First-principles data

Compound, Symmetry, System, Functional, Remark, Mean linear thermal expansivity at 300 K [×10⁻⁶ K⁻¹], Thermodynamic Grüneisen parameter γth at 300 K, Isobaric heat capacity at 300 K [J/(mol K)], S at 298.15 K [J/(mol K)], lab value
fcc copper (Cu), -, at a pressure of 1.5 GPa, GGA-PBEsol, -, 13.43, 1.992, 24.16, 31.01, "Cu (Fm-3m) at ambient pressure: Grüneisen parameter 1.96 (derived from expansion, compressibility and heat capacity), standard entropy 33.16 J/(mol K) (298.15 K); Cu (fcc, Fm-3m) at ambient pressure: linear thermal expansion coefficient 16.7 10⁻⁶/K (293 K), heat capacity 24.1 J/(mol K) (273 K)"
δ′-LiAl3, -, -, PET-OMAD-S (machine-learned potential), -, 15.00, 1.163, 90.28, 97.16, -
zinc-blende BP, F-43m, -, GGA-PBEsol, -, 2.842, 0.685, 29.38, 19.954, "linear thermal expansion coefficient 3.65 10⁻⁶/K (zincblende), heat capacity 31.34 J/(mol K) (300 K, handbook value), standard entropy 27 J/(mol K)"
LaSn2Pb, P4/mmm, -, PET-OMAD-S (machine-learned potential), -, 14.52, 1.564, 100.56, 207.12, -
NaCl-type potassium bromide (KBr), -, -, GGA-PBE, -, 43.60, 1.634, 52.32, 99.44, "linear thermal expansion coefficient 38.5 10⁻⁶/K (cubic, 300 K), Grüneisen parameter 1.45, heat capacity 52.3 J/(mol K) (298 K), standard entropy 96.41 J/(mol K) (B1, 298 K)"
LiF, Fm-3m, -, GGA-PBEsol, -, 32.41, 1.690, 42.54, 35.60, "linear thermal expansion coefficient 37 10⁻⁶/K (273 to 373 K), Grüneisen parameter 1.6 (298 K, thermodynamic Grüneisen parameter), heat capacity 41.6 J/(mol K) (298 K), standard entropy 35.9 J/(mol K) (cubic, 298 K)"
SrAlGeH, P3m1, -, GGA-PBEsol, -, 13.98, 1.190, 76.36, 102.20, -
BaSr2Al3Si3H3, R3, -, GGA-PBEsol, -, 12.45, 1.147, 222.4, 272.3, -
zinc-blende cadmium selenide (CdSe), F-43m, -, DFT-LDA, -, 3.100, 0.372, 48.02, 84.38, "CdSe (P63mc): linear thermal expansion coefficient 3.8 10⁻⁶/K (300 K), heat capacity 48.46 J/(mol K); CdSe (α, P63mc): standard entropy 84.1 J/(mol K) (298.15 K, second-law evaluation of vapour pressures, Knudsen torsion effusion)"
lithium hydride (LiH), Fm-3m, -, DFT-LDA, doubtful, 25.75, 1.080, 26.66, 17.192, "linear thermal expansion coefficient 42 10⁻⁶/K (298 K, X-ray lattice constant), heat capacity 27.87 J/(mol K) (298 K), standard entropy 20 J/(mol K) (298.15 K, evaluated compilation)"
K2HF, P4/mmm, -, GGA-PBE, -, 40.07, 1.511, 88.76, 121.88, -
GaBAs2, P-4m2, -, PET-OMAD-S (machine-learned potential), -, 5.877, 0.830, 84.72, 101.20, -